DFT results

According to optPBE-vdW, Ti3VCo4 [#123] has a volume per atom of 13 A^3/atom.
According to DFT (r2SCAN), Nb2Co3Al3 [#99] (ε_[110] = +1.5%, uniaxial) has a volume per atom of 14 A^3/atom.
At the r²SCAN+rVV10 level, CuRu2OI6 [#2] shows a volume per atom of 29 A^3/atom.
At the hybrid DFT (HSE06) level, LiMgHgAs [F-43m] shows a volume per atom of 19 A^3/atom.
At the MS-B86bl level, SrIr2O6 [#162] shows a volume per atom of 14 A^3/atom.
According to DFT (PBEsol), Sr2YInTe4 [P2/m] has a volume per atom of 34 A^3/atom.
At the rev-vdW-DF2 level, InGeSe3 [#162] shows a volume per atom of 26 A^3/atom.
At the DFT (r2SCAN) level, V2FeRh5 [#55] shows a volume per atom of 13 A^3/atom.
At the r²SCAN+rVV10 level, CaSn2P2 [R-3m] shows a volume per atom of 24 A^3/atom.
According to DFT (PBEsol), Al2Cu [Pmmm] has a volume per atom of 14 A^3/atom. Experimentally, Al2Cu (I4/mcm) has a volume of 14.96 Å³/atom (diffraction).
At the optB88-vdW level, Ti2TaVGe2 [#71] shows a volume per atom of 16 A^3/atom.
According to r²SCAN+rVV10, C14H24O2 [#4] has a volume per atom of 7 A^3/atom.
According to PET-OMat-S (machine-learned potential), RhCuGa2 [I-4m2] has a volume per atom of 14 A^3/atom.
At the optPBE-vdW level, Mg5CdTe6 [#157] shows a volume per atom of 35 A^3/atom.
According to AM05, CsPbInCl6 [#149] (ε_[11-20] = -2.4%, uniaxial) has a volume per atom of 38 A^3/atom.
At the MACE-MPA-0 (machine-learned potential) level, LiIrAs2O6 [#146] (remark: doubtful: it relaxed to a cell whose proportions differ from the given one's by over 8%) shows a volume per atom of 14 A^3/atom.